1. RuAsSe (space group P21), O(Se), 2a (0.16, 0.37, 0.57): r²SCAN with HSE06 band edges number of singly occupied orbitals in the 0 charge state 0.00, number of singly occupied orbitals in the -1 charge state 1, number of singly occupied orbitals in the -2 charge state 0.00
2. Ag3I2F (space group Cmcm): r²SCAN+rVV10 formation energy per atom -0.55 eV per atom
3. Bi2Te2S on MoSi2N4: r²SCAN+rVV10 adhesion energy 16.11 meV/Å^2, interfacial distance 3.539 Å, interface dipole energy 0.134 eV
4. cubic perovskite strontium ferrate(IV) (space group Pm-3m), +3% biaxial strain parallel to (110), zero out-of-plane strain: DFT (PBEsol) magnetization M 0.70 Bohr magnetons per atom [expt.: unstrained SrFeO3 (Pm-3m): saturation moment per atom 0.7 μB (in a saturating field, 4 K, pulsed-field magnetization along [111])]